Q: What does MACE-MPA-0 (machine-learned potential) give for CaTi2Se5 [#5] (remark: doubtful: it relaxed to a cell whose proportions differ from the given one's by over 8%)?
A: The volume is 25.4 Å³/atom.

Task: estimate the r2SCAN+rVV10 result for (S8)3(PBr3) [#160].
Answer: volume 26.4 Å³/atom

Q: What does HSE06+D3(BJ) give for TeSe2 [#12] (-3% equibiaxial strain in (100))?
A: The volume is 28.5 Å³/atom.

Q: What does r2SCAN+U give for kamiokite (Fe2Mo3O8)?
A: The volume is 11.3 Å³/atom.
Experiment gives Fe2Mo3O8 (P63mc) a volume of 11.20 Å³/atom (diffraction).

Task: estimate the r²SCAN result for Li3Y2USe6 [#12].
Answer: volume 23.8 Å³/atom

Task: estimate the r²SCAN result for SrAgNbO4 [#143].
Answer: volume 14.6 Å³/atom

Task: estimate the r²SCAN result for Sr3Ni3Ga4 [#160].
Answer: volume 21.3 Å³/atom

Q: What does r²SCAN give for PtAu2Sn2Bi2 [#12]?
A: The volume is 24.4 Å³/atom.

Task: estimate the r²SCAN result for TaTiNbMo5 [#107].
Answer: volume 16.1 Å³/atom

Task: estimate the r²SCAN result for TiCo6Zn5 [#10].
Answer: volume 12.2 Å³/atom

Task: estimate the PBEsol result for Sr4RhAu [#59] (superlattice with 2/2 periodicity).
Answer: volume 33.4 Å³/atom

Q: What does r2SCAN+rVV10 give for SrSnN2 [#166]?
A: The volume is 14.3 Å³/atom.